Simulation summary

As measured, CuInSe2 (I-42d) has a volume of 24.29 Å³/atom (diffraction). r²SCAN+rVV10 gives CuAu-ordered CuInSe₂ a volume per atom of 24.2 Å^3/atom.

TM predicts that tetragonal Cs₂SeI₄ in I4/mmm, no. 139 ((001)-plane biaxial strain: +3%) has a volume per atom of 51.5 Å^3/atom.

rVV10 gives D019 YAl₃ a volume per atom of 19.7 Å^3/atom.

PBEsol predicts that cubic CuBC₄N₄ in P4̄3m, no. 215 has a volume per atom of 15.5 Å^3/atom.

As measured, C6H16Br4N2Pb (P21/c) has a volume of 13.35 Å³/atom (173 K, diffraction). r²SCAN+rVV10 gives monoclinic C₆H₁₆Br₄N₂Pb in P2₁/c, no. 14 a volume per atom of 13.0 Å^3/atom.

r²SCAN predicts that cubic KNaLiAlH₆ in F4̄3m, no. 216 has a volume per atom of 10.8 Å^3/atom.

r²SCAN+rVV10 predicts that monoclinic TcCCl₇ in C2/m, no. 12 has a volume per atom of 23.5 Å^3/atom.

PBEsol predicts that tetragonal Ti₂MoAl in P4/mmm, no. 123 has a volume per atom of 15.7 Å^3/atom.